First-principles data

| Compound | Symmetry | Case | observed | Method | Remark | Calculated band gap [eV] |
|---|---|---|---|---|---|---|
| KMgVCl6 | C2/c | - | - | HSE06 | - | 3.00 |
| Ba2GdGaS5 | No. 2 | - | - | HSE06 | - | 2.98 |
| CSi7 | No. 160 | - | - | MS2 | - | 0.00 |
| BaYON | Pca21 | - | - | HSE06 | - | 2.80 |
| Ge3AsO4F3 | No. 146 | at 4 gigapascals | - | r2SCAN | - | 4.02 |
| B1 thallium chloride | - | (110) biaxial strain, ε = +2% | unstrained TlCl (Pm-3m): band gap = 3.2 eV (single crystal, luminescence excitation spectra) | HSE06 | - | 3.32 |
| Hf5CoZn4 | P4/mmm | - | - | r2SCAN | - | 0.00 |
| K3ErBi2Te6 | No. 12 | - | - | HSE06 | 4f levels left out | 2.26 |
| Nb4Pt | R-3m | - | - | OFR2 | - | 0.00 |
| P-phase sodium niobate | No. 57 | at the r2SCAN geometry | band gap = 3.4 eV (photoconductivity) | HISS | - | 4.60 |
| C14H16N2O4 | No. 7 | - | - | HSE06 | - | 4.29 |
| MgCdIn4S8 | No. 160 | - | - | r2SCAN | - | 1.25 |
| Eu2MgTcO6 | No. 12 | - | - | HSE06 | - | 0.53 |
| Rb3SiS3 | No. 12 | - | - | HSE06 | - | 3.72 |
| BaCuSb | P63/mmc | (11-20) surface, 9.1 Å film | - | r²SCAN+D3(BJ) | - | 0.92 |
| GeSc2Se2Te2 | No. 166 | - | - | HSE12s | - | 0.00 |
| KNa2Au3P2 | No. 166 | - | - | HSE06 | - | 0.90 |
| In3Al2BP6 | No. 156 | - | - | HSE06 | - | 0.59 |
| TlCo2O4 | No. 10 | - | - | r²SCAN+U | - | 0.81 |